Electron affinity
- Bi: 91 kJ/mol
- H: 73 kJ/mol
- Pr: 11 kJ/mol
- Sr: 5.0 kJ/mol